First-principles data

Ni8MnAlO8(BO3)2 (Pm) by hybrid DFT (HSE06) -> theoretical VBM–CBM gap 0.35 eV
Au4 Br1 Rb7 (Cm) by DFT (r2SCAN) -> theoretical VBM–CBM gap 0.00 eV
Bi3 Br7 Te1 (P3m1) by hybrid DFT (HSE06) -> theoretical VBM–CBM gap 2.73 eV
Mn1 Se4 Sn1 Tl2 (I-42m) by hybrid DFT (HSE06) -> theoretical VBM–CBM gap 1.04 eV
K4BeP2 (R-3m) by r2SCAN+D3(BJ)-ATM -> theoretical VBM–CBM gap 1.62 eV
As1 Br3 Cd1 Cl3 Rb1 (P1) by PBE0+SOC -> theoretical VBM–CBM gap 4.68 eV
CoPtO4 (P21/c) by r2SCAN+U -> theoretical VBM–CBM gap 0.00 eV
TiCuB (P-3m1), +3% biaxial strain in the (0001) plane by DFT (r2SCAN) -> theoretical VBM–CBM gap 0.00 eV
Fe9 Hf1 La2 (R-3m) by DFT (r2SCAN) -> theoretical VBM–CBM gap 0.00 eV
Ac1 Fe1 O6 Sb1 (P-31c) by hybrid DFT (HSE06) -> theoretical VBM–CBM gap 1.46 eV
MAX-phase Ta2GaC, +1.2% biaxial strain in the (0001) plane by hybrid DFT (HSE06) -> theoretical VBM–CBM gap 0.00 eV
RaSrCo2O6 (Amm2) by hybrid DFT (HSE06) -> theoretical VBM–CBM gap 2.64 eV
berlinite-type gallium phosphate by hybrid DFT (HSE06) -> theoretical VBM–CBM gap 6.63 eV; vs expt.: band gap 7.1 eV
Rb3CuSe2 (R-3c) by hybrid DFT (HSE06) -> theoretical VBM–CBM gap 2.85 eV
Al2 Co1 Fe4 (R-3m), on the lattice of Fe4CoGa2 by DFT (r2SCAN) -> theoretical VBM–CBM gap 0.00 eV
Ag5 Au3 S4 (P1) by hybrid DFT (HSE06) -> theoretical VBM–CBM gap 1.38 eV